Calculated properties

According to hybrid DFT (HSE06), MnAlGe (space group Amm2, orthorhombic) has a theoretical energy gap of 0.00 eV. In experiments on MnAlGe (P4/nmm), the band gap is 0 eV (metallic, no gap). At the r2SCAN+rVV10 level, HgGeTe (space group P3m1, trigonal) (remark: without LO-TO splitting) shows a maximum zone-center phonon frequency (no LO-TO splitting) of 165 cm^-1. According to PET-OMat-S (machine-learned potential), AuAg2Sn4 (space group C2/m, monoclinic) (+3% biaxial strain in the (001) plane) has a mean atomic volume of 24.7 Å^3/atom. According to DFT (LDA), Hf3ZnAl3Si2 (space group P-62m) has a formation energy of -0.51 eV/atom. According to DFT (r2SCAN), a neutral germanium antisite on the selenium site (GeSe) in Cu2GeSeTe2 (space group Cmc2_1, orthorhombic) (36-atom cell, from the pure elements) has a defect formation energy of 0.86 eV. At the hybrid DFT (HSE06) level, YAg2Ga2 (space group I4/mmm, tetragonal) (at 5 GPa) shows a D(E) averaged from about 0.2 eV below to about 0.2 eV above EF of 0.379 states/eV per atom. At the r2SCAN+U+rVV10 level, Rb2CoI4 (space group P2_1/m, monoclinic) shows a mean atomic volume of 42.1 Å^3/atom. As measured, Rb2CoI4 (P21/m) has a volume of 43.51 Å³/atom (diffraction). According to r2SCAN+rVV10 with HSE06 band edges, the hexagonal ScB2 (11-20)/hexagonal GaN (11-20) contact (remark: this method failed a lab check: a barrier's change between two metals on one substrate) has a Schottky barrier Φn of 0.34 eV and a Schottky barrier Φp of 2.86 eV. At the G₀W₀@r2SCAN level, ε-NiIn shows a G0W0 quasiparticle lifetime of electrons 2 eV above the Fermi level of 8.3 fs, a single-shot GW inelastic MFP of excited electrons at 2 eV of 6.7 nm, a single-shot GW inelastic MFP of excited electrons at 5 eV of 2.3 nm, a τh at 2 eV (G₀W₀) of 3.1 fs and a hole λ_inel (2 eV, G₀W₀) of 0.4 nm. According to DFT (r2SCAN), FeRh18Zn10B8 (space group P4/mbm, tetragonal) has a fractional change in magnetic moment per fractional change in volume of 0.47 and a bulk modulus of elasticity of 216 GPa. According to DFT (r2SCAN), La3Zn2Ga (space group Cmmm, orthorhombic) has a shortest La–Ga bond length of 3.23 angstrom and a shortest La–Zn bond length of 3.23 angstrom. According to r2SCAN with spin–orbit coupling, TiS5 (space group Cmcm, orthorhombic) (remark: The undoped crystal's own electrons and holes change the coefficient by 10 μV/K or more up to 10¹⁹ per cm³ at 300 K, up to 10¹⁹ at 600 K and up to 10²⁰ at 900 K, and the second set's often at heavier doping and lower temperature too. Those values, of which some even have their sign reversed, hang on the gap, and on giving electrons and holes the same relaxation time. r2SCAN usually makes a gap too narrow. HSE06 gives these bands a gap of 0.06 eV) has an intrinsic Seebeck coefficient at 300 K with DOS scattering of 5 μV/K, an intrinsic Seebeck coefficient at 600 K with DOS scattering of 3 μV/K and an intrinsic Seebeck coefficient at 900 K with DOS scattering of 12 μV/K.